DFT-PBEsol predicts that Mg3NSb (Pm-3m) has a bulk modulus of 84 GPa.
DFT-r2SCAN predicts that hP12-B2W (P63/mmc) has a bulk modulus of 337 GPa. Experiment gives B2W (P63/mmc) a bulk modulus of 349 GPa (powder, ultrasonic).
DFT-r2SCAN gives Ga2GeMgN4 (I-42m) a bulk modulus of 181 GPa.
r2SCAN+U predicts that MnO24P6Ti4 (R-3) has a bulk modulus of 116 GPa.
r2SCAN+rVV10 gives BaSrZn (P4/nmm) a bulk modulus of 18 GPa.
r2SCAN+rVV10 gives BaBi2S4 (Cmcm) a bulk modulus of 60 GPa.
DFT-r2SCAN gives Ga3Ru4Sn (P4/mmm) a bulk modulus of 216 GPa.
DFT-r2SCAN gives Ga2O6Sr3 (R3) a bulk modulus of 85 GPa.